According to r2SCAN+rVV10, R-3m YOF(01-12) on I4/mmm WSi2(110) (remark: this method missed its lab check) has an out-of-plane high-frequency dielectric constant of the film of 3.31.
According to r2SCAN+U, the strontium manganese molybdenum oxide Sr2MnMoO6 [I4/m] has a hull distance of 21 meV/atom and a density of 5.67 g cm⁻³. Experimentally, Sr2MnMoO6 ((NH4)3FeF6 type, Fm-3m) has a density of 5.516 g/cm³ (X-ray density).
At the vdW-DF-C09 level, the yttrium osmium platinum silicide Y2OsPt3Si4 [P-4m2] (remark: doubtful: it includes the strain energy of another functional's geometry) shows a formation energy from the elements of -1.03 eV/atom.
At the r2SCAN+rVV10 level, (NH4)2Zn(H2P2O7)2·2H2O [P-1] shows a C44 of 12.8 GPa, a C55 of 10.4 GPa, a C66 of 12.6 GPa, a C14 of 0.3 GPa, a C15 of 3.6 GPa and a C16 of 12.7 GPa.
According to DFT-r2SCAN, amorphous B69Al31 oxide (remark: a learned potential made the glass) has a low-frequency dielectric constant of 4.778.
At the PET-MAD-S 1.6 (machine-learned potential) level, MgPbZnSnTe4 [P2/m] shows a bulk modulus of 44 GPa.
At the r2SCAN and r2SCAN+rVV10 level, SnSb2Se5 [P1] (remark: signs depend on the cell's orientation) shows a Pockels coefficient r51 of 2.32 pm/V, a Pockels coefficient r32 of 1.97 pm/V, a Pockels coefficient r53 of -1.87 pm/V, a Pockels coefficient r63 of 1.69 pm/V, a Pockels coefficient r41 of 1.44 pm/V and a Pockels coefficient r52 of 1.39 pm/V.
According to DFT-r2SCAN, intermetallic NiRu3Al4 [Pmmm] has a Vzz at the Ni nucleus of 1.74 ×10²¹ V/m², an EFG asymmetry parameter η at the Ni site of 0.76, a Ni NQCC (absolute value) of 6.81 MHz and a highest Ni NQR frequency of 3.71 MHz.
At the DFT-PBEsol level, Rb3Ag3Sb2 [R-3m] (remark: without LO-TO splitting) shows a top zone-centre optical mode of 203 cm^-1.
According to r2SCAN+U, ZnMnTa2O8 [C2] has a spontaneous electric polarisation (Ps) of 13.1 μC cm⁻², a switching energy barrier ΔE (upper limit) of 3.7 meV/atom, a polar double-well depth (upper bound) of 3.7 meV/atom, an upper limit of the intrinsic coercive field of 6.4 MV/cm and an energy of the nonpolar reference structure relative to the polar phase of 3.7 meV/atom.
According to r2SCAN with spin–orbit coupling, Tl2B4O7 [P-1] has a valence-band spin splitting Δv of 0.00 meV, a valence-band spin-splitting coefficient α of 0.00 eV Å, a conduction-electron spin splitting of 0.00 meV and a spin-splitting coefficient α for conduction electrons of 0.00 eV Å.
At the DFT-r2SCAN level, intermetallic LaSc2Pd [P4/mmm] shows an unscreened Drude plasma energy of 3.51 eV, a minimum unscreened ħω_p over polarizations of 1.93 eV, a first (lowest) plasmon energy of 11.12 eV, a −Re(ε)/Im(ε) at a wavelength of 633 nm of 0.29, a solar absorptance at zero transmittance of 36 % and a visible light transmission (VLT) through a 10 nm film of 24 %.
According to DFT-r2SCAN, ScIn(PO4)2 [I-4m2] has an electron–LO-phonon coupling constant αe of 2.05, a polaron binding energy for electrons of 155 meV, a polaron-renormalized electron effective mass of 0.82 m₀, a valence-band Fröhlich constant of 4.83, a hole-polaron binding energy Eb of 387 meV and an average LO phonon energy of 73 meV.
At the DFT-r2SCAN level, HgZnS2 [Pmn21] shows a C11 of 97.6 GPa, a C12 of 37.0 GPa, a C13 of 55.7 GPa, a C22 of 114 GPa, a C23 of 60.2 GPa and a C33 of 85.9 GPa.
At the DFT-PBEsol level, the yttrium scandium fluoride YScF6 [Fm-3m] shows a mean atomic volume of 18.2 Å³ per atom.
At the r2SCAN+rVV10 level, zirconium(I) bromide [R-3m] shows a N_4d(EF) of Zr in states/(eV·Zr atom) of 0.30 and a N_4p(EF) of Br in states/(eV·Br atom) of 0.006.
According to DFT-r2SCAN, intermetallic YPdSn3 [Cmmm] has a Pd–Sn nearest-neighbor distance of 2.53 angstrom and an Y–Sn nearest-neighbor distance of 3.41 angstrom.
According to DFT-r2SCAN, intermetallic LaNi3Ga2 [P6/mmm] has a shear modulus of 56.4 GPa, an E of 147 GPa, a negative ratio of transverse to axial strain of 0.31, a density of 8.08 g cm⁻³, a bulk modulus of 125 GPa and a Ranganathan–Ostoja-Starzewski anisotropy index of 0.06.
At the DFT-r2SCAN level, Ca2Ru3O8 [C2/m] shows a shear modulus of 47 GPa and an E of 128 GPa.
At the DFT-r2SCAN level, DyMoO4Cl [C2/m] shows a bulk modulus of 81 GPa.
At the r2SCAN shifted to the HSE06 gap level, the strontium magnesium phosphide Sr2Mg2P3 [C2/m] shows a computed offset of the absorption onset above the band gap of 0.28 eV, a direct optical absorption onset E_onset at 10 μm⁻¹ of 2.49 eV, a 589 nm absorption coefficient due to k-conserving transitions of 2.1 per μm and an ideal PCE at 0.5 μm absorber thickness (direct transitions only) of 21.3 %.
At the r2SCAN+U level, FeP4O11 [P-1] shows a fractional change in magnetic moment per fractional change in volume of 0.00 and a bulk modulus of 30.6 GPa.
At the DFT-r2SCAN level, SrScO(BO3) [Pnma] shows a shear modulus of 46.0 GPa, an E of 123 GPa, a negative ratio of transverse to axial strain of 0.33, a density of 3.93 g cm⁻³, a bulk modulus of 118 GPa and a Ranganathan–Ostoja-Starzewski anisotropy index of 2.0.
According to vdW-DF2, Sn5Pb2Si3 [Imm2] has a DOS within ~0.2 eV of EF of 0.209 states/eV per atom.
According to r2SCAN+rVV10, the rubidium palladium sulfide Rb2PdS2 [Immm] has a hull distance of 0.0 meV/atom, a cohesive energy of 3.52 eV/atom and a density of 4.39 g cm⁻³.
According to DFT-HSE06, the copper tantalum molybdenum oxide CuTaMoO6 [P21] has a computed band-gap energy of 1.47 eV.
According to DFT-PBEsol, Ti3Au3Zn3Al2Ga [P-1] has a mean atomic volume of 15.3 Å³ per atom.
According to rVV10, barium chromate(VI) [Pnma] has a unit-cell parameter a of 9.134 angstrom, a lattice constant b of 5.557 angstrom and a lattice parameter c of 7.349 angstrom. Experiment gives it a = 9.117, b = 5.526, c = 7.335 Å (powder X-ray diffraction at ambient conditions, on the paper's own axes).
At the DFT-HSE06 level, the Te 3d5/2 core level of Zn4TeSe3 [P-43m] shows a core-level-to-VBM binding energy difference of 568.79 eV.
At the DFT-r2SCAN level, KCm2F8 [C2/m] shows a worst-axis resistivity scaling figure of merit ρ0 × λ of 196 ×10⁻¹⁶ Ω m² and a spin polarization of the current of 100 %.
At the TM level, intermetallic Pd12Ag3Sn [P4/mmm] (remark: doubtful: it includes the strain energy of another functional's geometry) shows a formation energy from the elements of -0.16 eV/atom.
According to r2SCAN+rVV10, a L12 Zr3In(111) slab has a vacuum work function of 4.19 eV.